Calculated properties

* Cr2O2(BO3) in C2/c, No. 15: r2SCAN+U bulk modulus B 221 GPa
* LiAg3Si2O6 in Pca21, No. 29: r2SCAN+rVV10 bulk modulus B 92 GPa
* YScCu2Ga2 in P-3m1, No. 164: PET-OMAD-S (machine-learned potential) bulk modulus B 87 GPa
* Ba5TeSe4 in Immm, No. 71: r2SCAN+rVV10 bulk modulus B 38 GPa
* ScAlRu2 in Fm-3m, No. 225: DFT-LDA bulk modulus B 196 GPa
* VZr2 in P6/mmm: SOGGA bulk modulus B 112 GPa
* Mg5In3 in Fmmm, No. 69: r2SCAN meta-GGA bulk modulus B 46 GPa
* Pb3GeS4 in I4/mmm, No. 139: r2SCAN+rVV10 bulk modulus B 62 GPa
* Ca3Sb2Te2S4 in R-3m, No. 166: r2SCAN+rVV10 bulk modulus B 41 GPa
* Zr6PtPb2 in P-62m, No. 189: r2SCAN meta-GGA bulk modulus B 115 GPa
* C8H18ClLiN2O4 in Fdd2, No. 43: r2SCAN+rVV10 bulk modulus B 15 GPa
* Ni4GeSi3 in P21/m, No. 11: r2SCAN meta-GGA bulk modulus B 172 GPa
* ZrW3O8 in Pm-3m, No. 221: r2SCAN+U bulk modulus B 292 GPa
* BaSnHf2O6 in Pmm2, No. 25: SevenNet-l3i5 (machine-learned potential) bulk modulus B 137 GPa
* ZrMn5Al7 in Cm, No. 8: r2SCAN meta-GGA bulk modulus B 97 GPa
* Sr2RhPdGa4 in Amm2: r2SCAN meta-GGA bulk modulus B 59 GPa
* Rb2LiNbS4 in P-1: r2SCAN+rVV10 bulk modulus B 21 GPa
* MnFe2In in P4/mmm, No. 123: DFT (PBEsol) bulk modulus B 131 GPa
* LiAlSi3 in Pnma, No. 62: r2SCAN meta-GGA bulk modulus B 75 GPa
* Sc4AsSe2 in Cmcm, No. 63: r2SCAN meta-GGA bulk modulus B 86 GPa
* FeRh2Ir2 in Immm, No. 71: r2SCAN meta-GGA bulk modulus B 284 GPa
* matlockite-type SrClF in P4/nmm, No. 129: AM05 bulk modulus B 49 GPa [measured: bulk modulus = 61 GPa]
* SrTiAsF in P4/nmm: r2SCAN meta-GGA bulk modulus B 67 GPa
* Mg4Au5Sb in P4/mmm, No. 123: r2SCAN meta-GGA bulk modulus B 89 GPa
* MgCrSe2 in P4/mmm, No. 123: r2SCAN meta-GGA bulk modulus B 74 GPa
* hcp Ru: PET-OMAD, Reuss's bound at 300 K, on a structure that the potential relaxed and DFT didn't bulk modulus B 318 GPa [measured: bulk modulus = 321 GPa]
* YSn3S6 in P21/m: r2SCAN meta-GGA bulk modulus B 34 GPa
* La3Y2LuSb3As3 in Cm, No. 8: MACE-MPA-0 (machine-learned potential) bulk modulus B 61 GPa
* V6C2N in P-31m, No. 162: r2SCAN meta-GGA bulk modulus B 273 GPa
* GaZr4N4 in Cmcm: r2SCAN meta-GGA bulk modulus B 195 GPa
* Gd2Mg3Ni2 in Cmmm, No. 65: r2SCAN meta-GGA bulk modulus B 53 GPa
* Sm8CoGa3 in P63mc, No. 186: r2SCAN meta-GGA bulk modulus B 51 GPa